With PET-OMat-S (machine-learned potential), we obtain for Cs3Rb2CuSbP [R3m] (remark: without LO-TO splitting) a highest-frequency Γ mode without LO–TO splitting of 314 cm^-1.
Calculations on C₄H₃BrN₂ [P2₁/c] (at p = 4 GPa) with PET-OMat-S+D3(BJ) (machine-learned potential) (remark: without LO-TO splitting) yield a highest-frequency Γ mode without LO–TO splitting of 3154 cm^-1.
Calculations on spinel S₂Ti with PBEsol (remark: without LO-TO splitting) yield a highest-frequency Γ mode without LO–TO splitting of 379 cm^-1.
Calculations on ClCsF₆ [R-3] (-1.6% (0001) biaxial strain) with r²SCAN+D3(BJ)-ATM (remark: without LO-TO splitting) yield a highest-frequency Γ mode without LO–TO splitting of 577 cm^-1.
With PBEsol, we obtain for Ag₂PbSiTe₄ [I-42m] (lattice fixed to that of Ag₂CdSiTe₄) (remark: without LO-TO splitting) a highest-frequency Γ mode without LO–TO splitting of 368 cm^-1.
With r²SCAN+rVV10, we obtain for Cu3Mg(OH)6Cl2 [P-3m1] (remark: without LO-TO splitting) a highest-frequency Γ mode without LO–TO splitting of 3571 cm^-1.
With r²SCAN, we obtain for Hf₂Te [C2/m] (remark: without LO-TO splitting) a highest-frequency Γ mode without LO–TO splitting of 181 cm^-1.
With r²SCAN+rVV10, we obtain for BSe [P-3m1] (remark: without LO-TO splitting) a highest-frequency Γ mode without LO–TO splitting of 1041 cm^-1.
Calculations on CrF₆Mg₂ [P4₂/mnm] with r²SCAN+U (remark: has imaginary modes; without LO-TO splitting) yield a highest-frequency Γ mode without LO–TO splitting of 553 cm^-1.
With revPBE, we obtain for K₄Nb₆O₁₇ [Pna2₁] (remark: without LO-TO splitting) a highest-frequency Γ mode without LO–TO splitting of 875 cm^-1.
With r²SCAN, we obtain for AgCu2AuSn2 [I4mm] (+3.6% shear strain between [110] and [001]) (remark: without LO-TO splitting) a highest-frequency Γ mode without LO–TO splitting of 175 cm^-1.
With r²SCAN, we obtain for BeZn3Te4 [P-4m2] (remark: without LO-TO splitting) a highest-frequency Γ mode without LO–TO splitting of 455 cm^-1.
Calculations on BaIr2Cu [R3m] (-2.4% biaxial strain in the (0001) plane) with PBEsol (remark: without LO-TO splitting) yield a highest-frequency Γ mode without LO–TO splitting of 239 cm^-1.
With PET-OMat-S (machine-learned potential), we obtain for Al₂CLa₂Ru₂ [C2/m] (remark: without LO-TO splitting) a highest-frequency Γ mode without LO–TO splitting of 816 cm^-1.
Calculations on HfHgInZr [I4/mmm] (at p = 15 GPa) with HSE06 (remark: without LO-TO splitting) yield a highest-frequency Γ mode without LO–TO splitting of 242 cm^-1.
Calculations on C₂H₆Hg₂O₆S₂ [C2/c] with r²SCAN+D3(BJ) (remark: without LO-TO splitting) yield a highest-frequency Γ mode without LO–TO splitting of 3178 cm^-1.
Calculations on AlCdIr₂ [P4/mmm] with HSE03 (remark: without LO-TO splitting) yield a highest-frequency Γ mode without LO–TO splitting of 353 cm^-1.
Calculations on BiMnO₅V [P-1] with r²SCAN+U (remark: without LO-TO splitting) yield a highest-frequency Γ mode without LO–TO splitting of 867 cm^-1.
With PBEsol, we obtain for Al₃AsGa₂N₄ [R3m] (remark: without LO-TO splitting) a highest-frequency Γ mode without LO–TO splitting of 783 cm^-1.
With r²SCAN+rVV10, we obtain for BaGa2Te2S2 [Cccm] (remark: without LO-TO splitting) a highest-frequency Γ mode without LO–TO splitting of 357 cm^-1.
Calculations on CuMgRhSn [F-43m] with PBEsol (remark: without LO-TO splitting) yield a highest-frequency Γ mode without LO–TO splitting of 267 cm^-1.
Calculations on CePO4 [P6222] with r²SCAN+U (remark: without LO-TO splitting) yield a highest-frequency Γ mode without LO–TO splitting of 1090 cm^-1. Measurements on CePO4 (monoclinic (monazite type), P21/c) find a highest zone-centre phonon of 1091 cm⁻¹ (powder, infrared spectroscopy).
Calculations on Al₅As₂N₃ [R3m] with PET-OMat-S (machine-learned potential) (remark: without LO-TO splitting) yield a highest-frequency Γ mode without LO–TO splitting of 762 cm^-1.
With r²SCAN, we obtain for InP3O9 [Cc] (remark: without LO-TO splitting) a highest-frequency Γ mode without LO–TO splitting of 1328 cm^-1.
Calculations on Cd2Sn2PAs3 [C2] with r²SCAN (remark: without LO-TO splitting) yield a highest-frequency Γ mode without LO–TO splitting of 320 cm^-1.
Calculations on In2Ga2AlAs5 [I-4m2] (+1.6% biaxial strain in the (001) plane) with PET-OMat-S (machine-learned potential) (remark: without LO-TO splitting) yield a highest-frequency Γ mode without LO–TO splitting of 338 cm^-1.
With PET-MAD-S 1.6 (machine-learned potential), we obtain for ordered PbAs₀.₅P₀.₅ [Amm2] (remark: without LO-TO splitting) a highest-frequency Γ mode without LO–TO splitting of 227 cm^-1.
Calculations on AsHKNa [P3m1] with HSE06 (remark: without LO-TO splitting) yield a highest-frequency Γ mode without LO–TO splitting of 1987 cm^-1.
With PBEsol, we obtain for BInN₂ [P-4m2] (remark: without LO-TO splitting) a highest-frequency Γ mode without LO–TO splitting of 880 cm^-1.
With PBEsol, we obtain for AsN₆PZn₄ [Cm] (under biaxial strain of +2% in the (010) plane, other dimensions fixed) (remark: without LO-TO splitting) a highest-frequency Γ mode without LO–TO splitting of 899 cm^-1.
With r²SCAN, we obtain for C₉CaN₁₈Na₁₂Sr₂ [P-3m1] (remark: without LO-TO splitting) a highest-frequency Γ mode without LO–TO splitting of 2136 cm^-1.
With r²SCAN, we obtain for BaNd₂O₅Pt [P4/mbm] (remark: without LO-TO splitting) a highest-frequency Γ mode without LO–TO splitting of 717 cm^-1.